Computed values

Compound & Space group & Case & Theory & Result & measured \\
\hline
ordered AgGa0.5Al0.5O2 & P-3m1 & O 1s XPS peak & hybrid DFT (HSE06) & core-level binding energy referenced to the VBM 527.88 eV & - \\
sanmartinite (zinc tungstate) & - & under biaxial strain of +1% in the (010) plane & DFT (r2SCAN) & mean atomic volume 11 A^3/atom & unstrained ZnWO4 (P2/c): volume = 11.03 Å³/atom (diffraction) \\
Zr3O & Cmc2_1 & - & DFT (PBEsol) & net spin moment 0.0 μB/atom & - \\
CaH2At2 & C2/m & - & r²SCAN+rVV10 & electron effective mass me* along the b direction 0.50 mₑ; effective electron mass at 10° to the a* axis 0.74 mₑ; effective mass of electrons at an angle of 10° to the crystallographic c axis 2.7 mₑ & - \\
Ca2MgAg2 & P4/mbm & - & DFT (r2SCAN) & density of states at the Fermi level 0.52 per eV per atom & - \\
Ta2W2O11 & C2/m & - & r²SCAN+rVV10 & computed Eg (direct) 2.03 eV & - \\
ordered Hg0.25Zn0.75O & Pmn2_1 & T = 300 K & DFT (r2SCAN) & median heat-carrier MFP 14 nm; median heat-carrier speed 1.8 km s⁻¹; median heat-carrier lifetime 9.6 ps & - \\
Rb2PdAuO4 & Amm2 & - & DFT (r2SCAN) & net magnetization 0.068 T & - \\